With r²SCAN, we obtain for Y<sub>2</sub>CoGe<sub>2</sub> in C2/m a states at the Fermi level per eV per atom of its element (Y 4d) of 0.59, a states at the Fermi level per eV per atom of its element (Co 3d) of 1.02, a states at the Fermi level per eV per atom of its element (Ge 4s) of 0.013 and a states at the Fermi level per eV per atom of its element (Ge 4p) of 0.17.
Calculations on CoPtBr<sub>6</sub> in C2/m (spins alternating (110) planes) with r²SCAN+rVV10 yield a volume of 28.0 Å³/atom.
With rVV10, we obtain for a sheet of MnCoO4 in C2/m (1 layer) a cleavage energy of 0.57 J/m2.
Calculations on CaCuAl in Pnma with r²SCAN yield an interband ε2 (0.5 eV) of 33, an interband ε2 (0.75 eV) of 42, an interband ε2 (1 eV) of 44, an interband ε2 (1.25 eV) of 39, an interband ε2 (1.5 eV) of 35 and an interband ε2 (2 eV) of 20.
With HSE, we obtain for ZrS in P-62m a lowest optical phonon at the zone centre (negative if imaginary) of 99.80 cm⁻¹.
Calculations on Tl2CuCl2F2 in Cmce with HSE yield a sizes of the largest moments within atomic spheres (Cu) of 0.74 μB.
With r²SCAN+U, we obtain for LiVP2O7 in P21 a magnetic moment of 0.18 μB/atom.
With r²SCAN, we obtain for Y3Mg3PdCuAl in P-6 a field gradient Vzz (Y) of 4.09 ×10²¹ V/m², a field gradient's asymmetry (Y) of 0.25, a field gradient Vzz (Mg) of 0.18 ×10²¹ V/m², a field gradient's asymmetry (Mg) of 0.53, a quadrupole coupling size (Mg) of 0.890 MHz and a highest NQR line (Mg) of 0.254 MHz.
With GGA-PBEsol, we obtain for WMnFeGa in P4<sub>2</sub>22 a volume of 12.3 Å³/atom.
Calculations on YOF in Pnma with r²SCAN yield a highest phonon frequency of 591 cm-1, a highest longitudinal phonon frequency at gamma of 591 cm-1, a mean phonon frequency of 302 cm-1, a Debye temperature of the mean phonon frequency of 580 K, a widest phonon gap of 43 cm-1 and a zero point energy of 56.2 meV/atom.
Calculations on L11 AgSbTe<sub>2</sub> with GGA-PBEsol yield a volume of 26.9 Å³/atom. In experiments on AgSbTe2 (P4/mmm), the volume is 27.91 Å³/atom (293 K, diffraction).
Calculations on Tm<sub>6</sub>Mn<sub>23</sub> in Fm-3m with r²SCAN yield a formation energy of -0.12 eV/atom.
With MACE-MPA-0 (machine-learned potential), we obtain for Sc3In5 in Cmmm a bulk modulus of 56 GPa.
Calculations on Li<sub>2</sub>WO<sub>3</sub>(TeO<sub>3</sub>) in P2<sub>1</sub>/c with vdW-DF-cx yield a volume of 12.1 Å³/atom. In experiments on Li2WO3(TeO3) (P21/c), the volume is 12.21 Å³/atom (293 K, diffraction).
Calculations on Mo<sub>3</sub>MnB<sub>4</sub> in Pmm2 with r²SCAN yield a field gradient Vzz (Mn) of -1.43 ×10²¹ V/m², a field gradient's asymmetry (Mn) of 0.16, a quadrupole coupling size (Mn) of 11.4 MHz and a highest NQR line (Mn) of 3.41 MHz.
Calculations on Sn<sub>4</sub>TeSe<sub>2</sub>S in P2/m with r²SCAN with spin–orbit coupling (remark: The undoped crystal's own electrons and holes change the coefficient by 10 μV/K or more up to 10¹⁹ per cm³ at 300 K, up to 10²⁰ at 600 K and up to 10²⁰ at 900 K, and the second set's often at heavier doping and lower temperature too. Those values, of which some even have their sign reversed, hang on the overlap, and on giving electrons and holes the same relaxation time. r2SCAN can close a real gap. HSE06 gives these bands no gap) yield a undoped Seebeck coefficient (300 K) of -49 μV/K, a undoped Seebeck coefficient (600 K) of -32 μV/K and a undoped Seebeck coefficient (900 K) of 8 μV/K.
With r²SCAN, we obtain for Ca<sub>3</sub>PtCu in Pmmn a reflectance (450 nm) of 39 %, a reflectance (550 nm) of 56 %, a reflectance (633 nm) of 62 % and a reflectance (650 nm) of 63 %.
With HSE, we obtain for Tl<sub>4</sub>Sc<sub>3</sub>NpSe<sub>8</sub> in R-3m a computed band gap of 1.19 eV.
Calculations on Ni<sub>3</sub>Fe<sub>2</sub>Ti(PO<sub>4</sub>)<sub>6</sub> in R3 with r²SCAN+U yield an energy above hull of 110 meV/atom and a density of 3.54 g/cm³.
Calculations on HfBi<sub>2</sub> in I4/mcm with r²SCAN+rVV10 yield a wavelength (dip in reflectance) of 700 nm and a reflectance (dip in reflectance) of 53 %.
With r²SCAN+U, we obtain for Ba<sub>2</sub>YCr<sub>2</sub>F<sub>11</sub> in P3<sub>2</sub> a shear modulus of 23.0 GPa, a Young's modulus of 61.3 GPa, a Poisson ratio of 0.33, a density of 4.79 g/cm³, a hydrostatic bulk modulus of 61.7 GPa and a universal anisotropy index of 0.10.
With HSE, we obtain for CuSc<sub>2</sub>O in R3m a volume of 14.8 Å³/atom.
Calculations on SrAgGe2O6 in C2/c with r²SCAN yield a field gradient Vzz (Ag) of 5.14 ×10²¹ V/m², a field gradient's asymmetry (Ag) of 0.77, a field gradient Vzz (Sr) of 3.23 ×10²¹ V/m², a field gradient's asymmetry (Sr) of 0.19, a quadrupole coupling size (Sr) of 23.8 MHz and a highest NQR line (Sr) of 3.95 MHz.
With r²SCAN, we obtain for MgAu<sub>7</sub> in Fm-3m a unscreened plasma energy of free electrons of 7.80 eV, a plasmonic quality −ε1/ε2 at 633 nm of 3.8, a sunlight absorbed by an opaque piece of 21 %, a daylight through a 10 nm film of 58 % and a mean interband ε2 from 800 to 2500 nm of 14.